| crystal | space group | case | functional | remark | result | lab value |
|---|---|---|---|---|---|---|
| Y4SiTe3 | P2/c, monoclinic | - | r2SCAN+rVV10 | - | mean Bader charge (Y) 1.68 e; mean Bader charge (Si) -2.30 e; mean Bader charge (Te) -1.47 e | - |
| KAu5 | P6/mmm, hexagonal | - | r²SCAN | - | permittivity at 633 nm (ε1) 2.5; permittivity at 633 nm (ε2) 7.8 | - |
| FeCo2PtNi4 | Pmmm, orthorhombic | - | HISS | - | calculated band gap 0.00 eV | - |
| CuCNSe | P63mc, hexagonal | on the lattice of CuCNS | PBEsol | - | mean distance to the nearest neighbour 1.482 Å; mean distance from the Se site to its first shell of neighbours 1.788 Å | - |
| YMoN2 | Pnma | - | r²SCAN | - | density 7.37 g/cm³; energy above competing phases -60 meV/atom; cohesive energy 6.14 eV/atom; states at Fermi level 0.08 per eV per atom | - |
| Ag2MgGeTe4 | I-42m, tetragonal | (110) surface, outermost layer MgGeTe2, subsurface Te | r2SCAN+rVV10 | - | work function 5.19 eV | - |
| LiMnVF6 | P321, trigonal | - | r2SCAN+U | - | energy above hull 0.0 meV/atom; density 3.70 g/cm³ | density = 3.705 g/cm³ (trigonal, LiMnGaF6 type, X-ray density) |
| Gd2O2Te | I4/mmm, tetragonal | at 300 K | r²SCAN | - | cubic forces at classical thermal displacements percent of harmonic 15; four phonon percent of heat carrying phonons scattering 9; tunnelling percent of conductivity 3 | - |
| B2 NiAl | Pm-3m, cubic | - | r²SCAN | - | bulk modulus 178 GPa | bulk modulus = 158 GPa |
| SiO2 | P21/c, monoclinic | (001) surface, outermost layer O, subsurface SiO, from the bulk band edges | HSE06 | - | surface electron affinity 1.02 eV | SiO2 (amorphous): surface electron affinity = 0.9 eV (298 K) |
| TlTiSbO6 | P312 | - | r²SCAN | - | lattice thermal conductivity along a at 300 K by the Boltzmann equation in r2SCAN 6.72 W/(m K); lattice thermal conductivity along b at 300 K by the Boltzmann equation in r2SCAN 6.72 W/(m K); lattice thermal conductivity along c at 300 K by the Boltzmann equation in r2SCAN 6.10 W/(m K); free path beyond which half of the heat is carried at 300 K by the Boltzmann equation in r2SCAN 35.8 nm; mean lattice thermal conductivity with one isotope of each element at 300 K by the Boltzmann equation in r2SCAN 6.53 W/(m K); share of the heat-carrying phonons' scattering that is by four-phonon collisions at 300 K by the Boltzmann equation in r2SCAN 4.9 % | - |
| ordered Cs0.125Rb0.5K0.375I | R-3m, rhombohedral | - | r2SCAN+rVV10 | - | formation energy -1.70 eV per atom | - |
| BaMnF4 | I4/mcm, tetragonal | - | r2SCAN+U | - | quadrupole coupling size (Mn) 109 MHz; highest NQR line (Mn) 32.4 MHz; field gradient Vzz (F) 3.80 ×10²¹ V/m²; field gradient's asymmetry (F) 0.04 | - |
| BaNiPu2N4 | Cmcm, orthorhombic | - | r²SCAN | - | states at the Fermi level 0.37 per eV per atom | - |
| SrTiF6 | R-3 | - | r²SCAN | - | r2SCAN gap without the coupling 5.56 eV | - |
| La2CP | P1, triclinic | - | r²SCAN | - | states at the Fermi level per eV per atom of its element (La 5d) 0.48; states at the Fermi level per eV per atom of its element (La 4f) 0.071; states at the Fermi level per eV per atom of its element (C 2p) 0.18; states at the Fermi level per eV per atom of its element (P 3p) 0.077 | - |
| ordered Hf0.25Ti0.75Pd3 | P4/mmm, tetragonal | - | r²SCAN | - | mean interband ε2 from 800 to 2500 nm 25 | - |
| MoP2 | Cmc21, orthorhombic | - | r²SCAN | metallic, and in good metals electrons carry most of the heat | electronic thermal conductivity by Wiedemann Franz at 300 K 18 W/(m K); bulk over shear modulus 1.35; longitudinal sound speed 7.81 km/s; transverse sound speed 4.77 km/s; mean sound speed 5.27 km/s; Debye temperature 640 K; minimum lattice thermal conductivity 1.6 W/(m K) | - |
| Ba3BiN | P63/mmc, hexagonal | - | HSE06 | - | electronic permittivity 9.21; refractive index 3.03; birefringence 0.088; reflectance below the gap 0.254; electronic polarisability 29.3 Å³ per formula unit | - |
| ZnInGe | P4/nmm, tetragonal | - | HSE06 | - | volume 20.7 Å³ per atom | - |
| KNdW2O8 | C2/m, monoclinic | - | r²SCAN | - | strongest infrared line 585 cm-1; strongest infrared line's intensity 2326 km/mol; total infrared intensity 10292 km/mol; highest polar longitudinal frequency 954 cm-1 | - |
| InSiS3 | - | Si_In⁰ in a sheet, 30-atom cell, from the pure elements | r²SCAN | - | formation energy 1.48 eV | - |
| Cu3VSe4 | Imm2 | - | MACE-MPA-0 (machine-learned potential) | - | formation energy -0.35 eV per atom | - |
| hafnon (HfSiO4) | - | P_Si-Y_Hf | r²SCAN | some electrons of P_Si–Y_Hf(-4) may be the host's own; P_Si–Y_Hf(-4) may not be converged; some electrons of P_Si(-3) may be the host's own | binding energy (positive if they attract) (P_Si(-3) + Y_Hf(-1) → P_Si–Y_Hf(-4)) -0.60 eV | - |